Formula; Symmetry; Case; Theory; Cell volume per atom [Å^3/atom]; measured
Ca2RbCsH6; Fm-3m; -; PBE; 19.2; -
VCuO3; Cmcm; -; r²SCAN; 13.8; -
Al3InSb2As2; P-4m2; -; PET-OMAD-S (machine-learned potential); 27.3; -
ZnSn3O4; Cmmm; -; PBEsol; 14.0; -
wurtzite AlN; P6_3mc; under biaxial strain of -2% in the (0001) plane; PET-OMAD-S (machine-learned potential); 10.2; unstrained AlN (P63mc): volume = 10.43 Å³/atom (diffraction)
LiBaSn3; I4mm; -; r²SCAN; 28.9; -
MoBeZn2N4; Pc; -; r2SCAN+rVV10; 10.8; -
antifluorite Li2Te; -; -1.2% [111] uniaxial strain; vdW-DF; 24.4; unstrained Li2Te (Fm-3m): volume = 22.93 Å³/atom (diffraction)
fluorite CaF2; -; -; PBE; 14.0; volume = 13.50 Å³/atom (100 K, diffraction)
GaCa3; Fm-3m; -; r2SCAN+D4; 30.0; -
MnFeB; Fmmm; no spin; r²SCAN; 8.4; -
Cr2AgK2RbO8; P-3m1; -; MACE-MPA-0 (machine-learned potential); 17.6; -
BiHf; Cmcm; -; r²SCAN; 24.6; -
Ba2NaIO6; Fm-3m; -; r²SCAN; 14.5; -
Be2BO3Cl; R-3c; -; r²SCAN; 12.6; -
Rb4Co3I12; R-3m; -; r2SCAN+U+rVV10; 37.4; -
ScAuGa; P63mc; -; revPBE; 19.1; -
ordered Sn0.25Si0.75; P3m1; under biaxial strain of -0.8% in the (0001) plane; r²SCAN; 23.1; -
RbN3; Immm; -; r2SCAN+rVV10; 21.2; -
CePtN; P4/nmm; -; r²SCAN; 18.2; -
VNbO4; Pc; -; PBE; 11.2; -
bixbyite-type Cr2O3; -; -; HSE06; 9.9; Cr2O3 (R-3c): volume = 9.65 Å³/atom (diffraction)
Co2CuNaO4; P-3m1; -; r2SCAN+U; 9.6; -
Bi; P6_3/mmc; -; PBEsol; 30.0; Bi (R-3m): volume = 35.38 Å³/atom (diffraction)
SnBi2Te4; R-3m; -; optB86b-vdW; 33.7; -
ordered Hg0.5Cd0.5Se; P-4m2; -; r2SCAN+rVV10; 28.7; -
MnCu2S2; P-3m1; -; r2SCAN+rVV10; 15.1; -
RuNbWTa; F-43m; -; AM05; 15.8; -
Ba6AuInN2; Amm2; -; r²SCAN; 33.1; -
Al3O3N; Pm-3m; -; r2SCAN+rVV10; 8.3; -
NiCuCsF6; Imma; -; r2SCAN+U; 14.7; -
AgZr2; I4/mmm; under biaxial strain of +1.5% in the (001) plane; r²SCAN; 21.5; unstrained AgZr2 (I4/mmm): volume = 21.08 Å³/atom (diffraction)